Within optB88-vdW, Nb4Ta5 (Fmmm, #69) is found to have a theoretical bandgap energy of 0.0 eV. Within HSE06 hybrid DFT, zinc blende MnTe is found to have a theoretical bandgap energy of 2.8 eV. As measured, MnTe (zincblende, F-43m) has a band gap of 3.2 eV (film). double perovskite TiZnGd2O6 was studied in r2SCAN meta-GGA, where its theoretical bandgap energy equals 3.5 eV. When it is measured, the band gap is 3.8 eV (powder, diffuse reflectance). CrO3 (Ama2, #40) was studied in HSE06+D3, where its theoretical bandgap energy equals 3.7 eV. When CrO3 (Ama2) is measured, the optical gap is 2.0 eV. MnSr3AsF5 (P4/nmm, #129) was studied in r2SCAN+U, where its theoretical bandgap energy equals 1.5 eV. Within HSE06 hybrid DFT, GaZn2AuSr (Imm2, #44) is found to have a theoretical bandgap energy of 0.0 eV. Y2Rh5Ge2Bi (P4/mbm, #127) was studied in r2SCAN meta-GGA, where its theoretical bandgap energy equals 0.0 eV. Within HSE06 hybrid DFT, La2O3 (R-3, #148) is found to have a theoretical bandgap energy of 5.0 eV. As measured, La2O3 (P-3m1) has a band gap of 6.0 eV (approximate).